First-principles data

Within r2SCAN meta-GGA, Rb4KBa intermetallic (P4/mmm) is found to have a ΔE_f of 0.0 eV atom⁻¹.
Within r2SCAN, without spin-orbit coupling, over all directions, laurionite (Pb(OH)Cl) is found to have a conduction-band effective mass of 0.96 m_e.
LuScTi4Co6 (I4/mmm) was studied in MACE-MPA-0 (machine-learned potential), where its lowest ω_opt(Γ) (< 0 if imaginary) equals 73.90 cm-1.
titanium aluminum antimonide (Ti8AlSb2) (C2/m) was studied in r2SCAN meta-GGA, where its ΔE_f equals -0.4 eV atom⁻¹.
Within r2SCAN with HSE06 band edges, an Al atom occupying an Y lattice site (Al(Y)) in cubic Y2O3 (site 8a at 0 0 0, in the growth that favours it most) (remark: further charges may be stable) is found to have a formation energy at the VBM for charge state +3 of 0.18 eV, a formation energy at the VBM for charge state +2 of 0.65 eV, a formation energy at the VBM for charge state +1 of 0.93 eV and a formation energy at the VBM for charge state 0 of 2.01 eV.
Within r2SCAN+rVV10, alphaII-VO(PO4) is found to have a density of states effective mass for electrons of 5.3 m_e, an effective conduction band density of states (300 K) of 3.1e+20 cm⁻³, an energy offset of the second conduction band from the first of 0.00 eV, a hole effective mass m_p* of 2.2 m_e, a hole DOS effective mass of 2.4 m_e and an effective density of states for holes at T = 300 K of 9.5e+19 cm⁻³.
Within r2SCAN+U+rVV10, bismuth palladium oxide (BiPdO3) (C2/c) is found to have a V/N of 13 A^3/atom.
Within r2SCAN meta-GGA, Zn2TiO4 (Fd-3m) is found to have a total (electronic + ionic) dielectric constant of 14. Experimentally, Zn2TiO4 (alloy, Fd-3m) has a static permittivity of 20 (dielectric resonator).
Within HSE06 hybrid DFT, YNi2Cu4 intermetallic (I4/mmm) is found to have a density of states within about 0.2 eV of the Fermi energy of 0.338 states/eV per atom.
Mg(BC4N4)2·2H2O (I-42d) was studied in HSE06 hybrid DFT, where its computed band gap E_g equals 7.3 eV.
Within r2SCAN meta-GGA, Ni6Au2NS (R-3m) is found to have a maximum ρλ over the transport axes of 21.7 ×10⁻¹⁶ Ω m².
Within r2SCAN+rVV10, potassium chromium plutonium telluride (K3CrPu2Te6) (C2/m) is found to have a d_NN(Cr–Te) of 2.85 Å, a d_NN(Pu–Te) of 3.12 Å and a d_NN(K–Te) of 3.43 Å.
An As atom occupying a Se lattice site (As(Se)) in Na3SiSe4 (P21/c) (site 4e at 0.48 0.15 0.22) was studied in r2SCAN+rVV10 with HSE06 band edges, where its zero-phonon energy for hole capture at a centre of charge -1 equals 1.54 eV, its structural relaxation energy after a defect of charge -1 captures a hole equals 0.50 eV, its mean phonon energy ħω for hole capture at q = -1 equals 31 meV, its HR factor S, lower limit (h⁺ capture, charge state -1) equals 16.4, its classical barrier ΔE_b for non-radiative hole capture in the -1 charge state equals 0.53 eV and its luminescence peak if a centre of charge -1 captures a hole radiatively equals 1.03 eV.
La2NiGa intermetallic (P21/m) was studied in r2SCAN meta-GGA, where its ΔE_f equals -0.5 eV atom⁻¹.
Within r2SCAN meta-GGA, NiPt7Cu4 (P-3m1) is found to have a DOS(E_F) (with SOC) of 0.61 per eV per atom and a cohesive energy E_c including the spin-orbit interaction of 4.81 eV atom⁻¹.
Within r2SCAN+rVV10, a-Si–Zr–O–N (30.5 at.% Si, 9.6 at.% Zr, 19.2 at.% O and 40.7 at.% N) (remark: a learned potential made the glass) is found to have a gravimetric density of 3.617 g/cc, a modulus of elasticity of 168.925 GPa, an average cation coordination number of 4.447, an average nearest-neighbor bond length of 1.860 Å and a formation energy per atom of -1.756 eV atom⁻¹.
Within HSE12s, CaZrIr2Al (I-4m2) is found to have a lowest ω_opt(Γ) (< 0 if imaginary) of 106.9 cm-1.
copper tungsten sulfide (Cu2WS4) (P-42m) was studied in r2SCAN+SOC, where its ratio of electrical conductivity to relaxation time at 900 K without doping equals 0.0016 ×10¹⁸ per Ω m s.
The (101) surface of platinum rhodium antimonide (Pt2RhSb) (P4/mmm) (terminated by a half-occupied layer of PtSb over PtRh) was studied in r2SCAN meta-GGA, where its mean in-plane tensile surface stress equals 4.0 N/m.
La8CuAu2 intermetallic (C2/m) was studied in r2SCAN meta-GGA, where its zz component of the Cu electric-field-gradient tensor in its principal axis system equals 1.70 ×10²¹ V/m², its η_Q(Cu) equals 0.30, its magnitude of the Cu quadrupole coupling constant equals 9.06 MHz and its highest NQR transition frequency for Cu equals 4.60 MHz.
A Mg–O defect pair (Mg(Si)–O(i)) in β-Si3N4 was studied in PBE0 (remark: the host may rearrange around Mg_Si–O_i(-4); Mg_Si–O_i(-4) may not be converged; Mg_Si–O_i can rearrange into a lower defect), where its transition level (2-/4-) above E_v equals 3.87 eV.
Within HSE06 hybrid DFT, Pr2Zr2O5S2 (I4/mmm) is found to have a largest on-site spin moment of 1.942 Bohr magnetons.
Y3Pd3Al2 intermetallic (P63/mcm) was studied in r2SCAN meta-GGA, where its V/N equals 20 A^3/atom.
Within r2SCAN meta-GGA, ScZr2Cu3Al3 intermetallic (Amm2) is found to have a d_NN(Cu–Al) of 2.52 Å, a d_NN(Sc–Cu) of 2.74 Å and a d_NN(Zr–Cu) of 2.76 Å.